GGA-PBEsol gives Cs2KIrO6 (space group Fm-3m) a computed band gap E_g of 0.49 eV. DD-r2SCANH gives beta-diantimony tetroxide a computed band gap E_g of 4.27 eV. Measurements on SbO2 (Pna21) find a band gap of 3.26 eV (powder, UV-vis absorption at room temperature). HSE gives Br6InSnTl (space group P312) a computed band gap E_g of 2.51 eV. HSE predicts that a (010)-oriented 6-manganese tetraphosphide surface (terminated by half a layer of P, with P beneath, from the bulk band edges) has a VBM depth below vacuum of 5.88 eV. r²SCAN predicts that FeB-type TiSi (space group Pnma) (at 600 K) has a cubic anharmonicity of the forces at classical thermal amplitudes as a percentage of the harmonic term of 19, a four-phonon share of heat-carrying phonon scattering in per cent of 5 and a coherence contribution to lattice thermal conductivity in percent of 2. r2SCAN + SOC gives holes in InGeO3 (space group P-31m) a thermopower at 900 K for a doping level of 1e+18 cm⁻³ of 736 uV/K, a thermopower at 900 K for a doping level of 1e+19 cm⁻³ of 538 uV/K, a thermopower at 900 K for a doping level of 1e+20 cm⁻³ of 342 uV/K and a thermopower at 900 K for a doping level of 1e+21 cm⁻³ of 160 uV/K. r²SCAN predicts that Zr2RhPd5 (space group Pbam) has a small-sphere absorption in water over the 400–700 nm range of 7.1 μm²/μm³ and a small-sphere absorption in water over the 700–1350 nm range of 1.5 μm²/μm³. r2SCAN+rVV10 gives C2/m As2Te3(201) on P-4m2 InGaSb2(001) [zincblende (100)] a work of separation of 0.42 J/m², a shortest interfacial contact distance of 2.71 angstrom and an interface dipole of 0.21 eV. r²SCAN gives O incorporated on the N sublattice (O_N) (site 3 of 3) in CGa3N3Si (space group Pm) (site fraction 1/12) an a of 5.197 angstrom, a b lattice parameter of 3.146 angstrom, a unit-cell edge length c of 5.460 angstrom, a mean dopant–neighbour distance over the 4 closest atoms of 2.032 angstrom and a relative change in volume per atom of 1.181 %. r²SCAN predicts that Ag4LaMg2Y (space group R-3m) has a median phonon energy weighted by contribution to the resistivity at 77 K of 5.6 meV. r²SCAN predicts that BCaPd3Pt (space group P6/mmm) has an electric field gradient V_zz at Pd of -9.07 ×10²¹ V/m², an EFG asymmetry (Pd) of 0.64, a magnitude of C_Q(Pd) of 145 MHz, a highest zero-field quadrupole resonance frequency of the Pd nuclei of 40.7 MHz, an electric field gradient V_zz at B of -0.56 ×10²¹ V/m² and an EFG asymmetry (B) of 0.00. r²SCAN predicts that cubic copper oxyselenite has a mean onsite force constant of the copper atoms of 193 N/m, a mean onsite force constant of the selenium atoms of 504 N/m and a mean onsite force constant of the oxygen atoms of 219 N/m.